Calculated properties

Calculations on rhombohedral V<sub>2</sub>TiC<sub>2</sub> (space group R-3m) (double counting: fixed, bands: r2scan, kelvin: 600) with r²SCAN+DMFT at 600 K with a fixed double counting yield a magnetic ions' share of the states at the poorer edge of the gap by DMFT, taken as 0 if there is no gap or a wide band sets it of 0.00 % and an electronic heat capacity coefficient by DMFT of 4.15 mJ/(mol K²). Calculations on monoclinic PdNiGe<sub>2</sub> (space group P2<sub>1</sub>/m) with PBEsol+DMFT at 600 K with a fixed double counting yield a magnetic ions' share of the states at the poorer edge of the gap by DMFT, taken as 0 if there is no gap or a wide band sets it of 0.00 % and an electronic heat capacity coefficient by DMFT of 3.6 mJ/(mol K²). Calculations on hexagonal GaV<sub>3</sub>C<sub>2</sub> (space group P6<sub>3</sub>/mmc) with PBEsol+DMFT at 600 K with a fixed double counting yield a magnetic ions' share of the states at the poorer edge of the gap by DMFT, taken as 0 if there is no gap or a wide band sets it of 0.00 % and an electronic heat capacity coefficient by DMFT of 9.6 mJ/(mol K²). With PBEsol+DMFT at 600 K with a fixed double counting, we obtain for trigonal Ti<sub>2</sub>MgCN<sub>2</sub> (space group P-3m1) (double counting: fixed, bands: pbesol, kelvin: 600) a magnetic ions' share of the states at the poorer edge of the gap by DMFT, taken as 0 if there is no gap or a wide band sets it of 0.00 % and an electronic heat capacity coefficient by DMFT of 1.2 mJ/(mol K²). With PBEsol+DMFT at 600 K with a fixed double counting, we obtain for hexagonal NbTiSe<sub>3</sub> (space group P6<sub>3</sub>22) (double counting: fixed, bands: pbesol, kelvin: 600) a magnetic ions' share of the states at the poorer edge of the gap by DMFT, taken as 0 if there is no gap or a wide band sets it of 0.00 % and an electronic heat capacity coefficient by DMFT of 8.5 mJ/(mol K²). Calculations on Ti2NbZn (space group F-43m) (double counting: fixed, bands: pbesol, kelvin: 600) with PBEsol+DMFT at 600 K with a fixed double counting yield a magnetic ions' share of the states at the poorer edge of the gap by DMFT, taken as 0 if there is no gap or a wide band sets it of 0.00 % and an electronic heat capacity coefficient by DMFT of 21.48 mJ/(mol K²). With PBEsol+DMFT at 600 K with a fixed double counting, we obtain for Ti4GeN2 (space group Cmcm) a magnetic ions' share of the states at the poorer edge of the gap by DMFT, taken as 0 if there is no gap or a wide band sets it of 0.00 % and an electronic heat capacity coefficient by DMFT of 9.31 mJ/(mol K²). Calculations on trigonal Sn<sub>9</sub>Ni<sub>3</sub>Co<sub>9</sub>Zr<sub>8</sub>Sc (space group P31m) with r²SCAN+DMFT at 600 K with a fixed double counting yield a magnetic ions' share of the states at the poorer edge of the gap by DMFT, taken as 0 if there is no gap or a wide band sets it of 0.00 % and an electronic heat capacity coefficient by DMFT of 132 mJ/(mol K²). With PBEsol+DMFT at 600 K with a fixed double counting, we obtain for HfNiSi (space group Pnma) (double counting: fixed, bands: pbesol, kelvin: 600) a magnetic ions' share of the states at the poorer edge of the gap by DMFT, taken as 0 if there is no gap or a wide band sets it of 0.00 % and an electronic heat capacity coefficient by DMFT of 1.2 mJ/(mol K²). Calculations on Y2Ti3Ni (space group R-3m) (double counting: fixed, bands: pbesol, kelvin: 600) with PBEsol+DMFT at 600 K with a fixed double counting yield a magnetic ions' share of the states at the poorer edge of the gap by DMFT, taken as 0 if there is no gap or a wide band sets it of 0.00 % and an electronic heat capacity coefficient by DMFT of 36 mJ/(mol K²). Calculations on tetragonal Ni<sub>4</sub>Ti<sub>4</sub>Ge<sub>7</sub> (space group I4/mmm) with r²SCAN+DMFT at 600 K with a fixed double counting yield a magnetic ions' share of the states at the poorer edge of the gap by DMFT, taken as 0 if there is no gap or a wide band sets it of 0.00 % and an electronic heat capacity coefficient by DMFT of 23.2 mJ/(mol K²). With r²SCAN+DMFT at 600 K with a fixed double counting, we obtain for tetragonal Al<sub>8</sub>Co<sub>2</sub>Fe<sub>2</sub>Zr (space group P4/nmm) (double counting: fixed, bands: r2scan, kelvin: 600) a magnetic ions' share of the states at the poorer edge of the gap by DMFT, taken as 0 if there is no gap or a wide band sets it of 0.00 % and an electronic heat capacity coefficient by DMFT of 86 mJ/(mol K²). With r²SCAN+DMFT at 600 K with a fixed double counting, we obtain for orthorhombic VNbB<sub>3</sub> (space group Cmcm) a magnetic ions' share of the states at the poorer edge of the gap by DMFT, taken as 0 if there is no gap or a wide band sets it of 0.00 % and an electronic heat capacity coefficient by DMFT of 4.75 mJ/(mol K²). Calculations on tetragonal Al<sub>5</sub>Ni<sub>2</sub>Hf (space group I4/mmm) with r²SCAN+DMFT at 600 K with a fixed double counting yield a magnetic ions' share of the states at the poorer edge of the gap by DMFT, taken as 0 if there is no gap or a wide band sets it of 0.00 % and an electronic heat capacity coefficient by DMFT of 5.20 mJ/(mol K²). With PBEsol+DMFT at 600 K with a fixed double counting, we obtain for NiPtGe2 (space group P21/m) a magnetic ions' share of the states at the poorer edge of the gap by DMFT, taken as 0 if there is no gap or a wide band sets it of 0.00 % and an electronic heat capacity coefficient by DMFT of 3.96 mJ/(mol K²). With r²SCAN+DMFT at 600 K with a fixed double counting, we obtain for tetragonal FeMgSc<sub>2</sub> (space group I4/mmm) (double counting: fixed, bands: r2scan, kelvin: 600) a magnetic ions' share of the states at the poorer edge of the gap by DMFT, taken as 0 if there is no gap or a wide band sets it of 0.00 % and an electronic heat capacity coefficient by DMFT of 11.2 mJ/(mol K²). Calculations on hexagonal CuNiSr<sub>2</sub> (space group P6<sub>3</sub>/mmc) with PBEsol+DMFT at 600 K with a fixed double counting yield a magnetic ions' share of the states at the poorer edge of the gap by DMFT, taken as 0 if there is no gap or a wide band sets it of 0.00 % and an electronic heat capacity coefficient by DMFT of 8.8 mJ/(mol K²). Experimentally, InNi2La2 (P4/mbm) has a Sommerfeld coefficient of 13 mJ/(mol K²) (from 1 to 4 K, from the heat capacity, on single crystals). Calculations on orthorhombic InNi<sub>2</sub>La<sub>2</sub> (space group Pbam) with PBEsol+DMFT at 600 K with a fixed double counting yield a magnetic ions' share of the states at the poorer edge of the gap by DMFT, taken as 0 if there is no gap or a wide band sets it of 0.00 % and an electronic heat capacity coefficient by DMFT of 8.5 mJ/(mol K²). Calculations on hexagonal Nb<sub>3</sub>TiSe<sub>6</sub> (space group P6<sub>3</sub>22) (double counting: fixed, bands: pbesol, kelvin: 600) with PBEsol+DMFT at 600 K with a fixed double counting yield a magnetic ions' share of the states at the poorer edge of the gap by DMFT, taken as 0 if there is no gap or a wide band sets it of 0.00 % and an electronic heat capacity coefficient by DMFT of 100 mJ/(mol K²). With r²SCAN+DMFT at 600 K with a fixed double counting, we obtain for YCoSn (space group Pnma) a magnetic ions' share of the states at the poorer edge of the gap by DMFT, taken as 0 if there is no gap or a wide band sets it of 0.00 % and an electronic heat capacity coefficient by DMFT of 9.36 mJ/(mol K²). When InNi3 (P63/mmc) is measured, the Sommerfeld coefficient is 51.6 mJ/(mol K²) (with the phonons' share taken from Ni₃Sn, at a low temperature, from the heat capacity, on a sintered polycrystal). Calculations on hexagonal InNi<sub>3</sub> (space group P6<sub>3</sub>/mmc) with PBEsol+DMFT at 600 K with a fixed double counting yield a magnetic ions' share of the states at the poorer edge of the gap by DMFT, taken as 0 if there is no gap or a wide band sets it of 0.00 % and an electronic heat capacity coefficient by DMFT of 27.12 mJ/(mol K²). Calculations on Ta2Al4C5 (space group R-3m) with r²SCAN+DMFT at 600 K with a fixed double counting yield a magnetic ions' share of the states at the poorer edge of the gap by DMFT, taken as 0 if there is no gap or a wide band sets it of 0.00 % and an electronic heat capacity coefficient by DMFT of 3.69 mJ/(mol K²). With r²SCAN+DMFT at 600 K with a fixed double counting, we obtain for cubic Mn<sub>2</sub>Ti<sub>4</sub>N (space group Fd-3m) (double counting: fixed, bands: r2scan, kelvin: 600) a magnetic ions' share of the states at the poorer edge of the gap by DMFT, taken as 0 if there is no gap or a wide band sets it of 0.00 % and an electronic heat capacity coefficient by DMFT of 21.7 mJ/(mol K²). With PBEsol+DMFT at 600 K with a fixed double counting, we obtain for cubic Zn<sub>4</sub>Ni<sub>4</sub>Sr<sub>3</sub> (space group I-43m) a magnetic ions' share of the states at the poorer edge of the gap by DMFT, taken as 0 if there is no gap or a wide band sets it of 0.00 % and an electronic heat capacity coefficient by DMFT of 26.5 mJ/(mol K²). With PBEsol+DMFT at 600 K with a fixed double counting, we obtain for cubic Laves phase Cr<sub>2</sub>Hf a magnetic ions' share of the states at the poorer edge of the gap by DMFT, taken as 0 if there is no gap or a wide band sets it of 0.00 % and an electronic heat capacity coefficient by DMFT of 5.01 mJ/(mol K²). With r²SCAN+DMFT at 600 K with a fixed double counting, we obtain for trigonal Ti<sub>2</sub>HfC<sub>3</sub> (space group P-3m1) (double counting: fixed, bands: r2scan, kelvin: 600) a magnetic ions' share of the states at the poorer edge of the gap by DMFT, taken as 0 if there is no gap or a wide band sets it of 0.00 % and an electronic heat capacity coefficient by DMFT of 1.8 mJ/(mol K²). With r²SCAN+DMFT at 600 K with a fixed double counting, we obtain for Ti4Mn4N (space group P4/mmm) a magnetic ions' share of the states at the poorer edge of the gap by DMFT, taken as 0 if there is no gap or a wide band sets it of 0.00 % and an electronic heat capacity coefficient by DMFT of 24.3 mJ/(mol K²). In the lab, AlTi3C2 (P63/mmc) shows a Sommerfeld coefficient of 4.5 mJ/(mol K²) (MAX phase, low-temperature heat capacity). Calculations on alpha-AlTi<sub>3</sub>C<sub>2</sub> with PBEsol+DMFT at 600 K with a fixed double counting yield a magnetic ions' share of the states at the poorer edge of the gap by DMFT, taken as 0 if there is no gap or a wide band sets it of 0.00 % and an electronic heat capacity coefficient by DMFT of 4.62 mJ/(mol K²). With PBEsol+DMFT at 600 K with a fixed double counting, we obtain for trigonal InRu<sub>3</sub>V<sub>2</sub> (space group P-3m1) (double counting: fixed, bands: pbesol, kelvin: 600) a magnetic ions' share of the states at the poorer edge of the gap by DMFT, taken as 0 if there is no gap or a wide band sets it of 0.00 % and an electronic heat capacity coefficient by DMFT of 19.38 mJ/(mol K²). Calculations on cubic CoMg<sub>2</sub> (space group Fm-3m) with PBEsol+DMFT at 600 K with a fixed double counting yield a magnetic ions' share of the states at the poorer edge of the gap by DMFT, taken as 0 if there is no gap or a wide band sets it of 0.00 % and an electronic heat capacity coefficient by DMFT of 24.6 mJ/(mol K²). Calculations on tetragonal Ni<sub>2</sub>CaGeAs (space group I4mm) with r²SCAN+DMFT at 600 K with a fixed double counting yield a magnetic ions' share of the states at the poorer edge of the gap by DMFT, taken as 0 if there is no gap or a wide band sets it of 0.00 % and an electronic heat capacity coefficient by DMFT of 8.30 mJ/(mol K²). Calculations on orthorhombic VZr<sub>2</sub>C<sub>3</sub> (space group Immm) with PBEsol+DMFT at 600 K with a fixed double counting yield a magnetic ions' share of the states at the poorer edge of the gap by DMFT, taken as 0 if there is no gap or a wide band sets it of 0.00 % and an electronic heat capacity coefficient by DMFT of 6.54 mJ/(mol K²).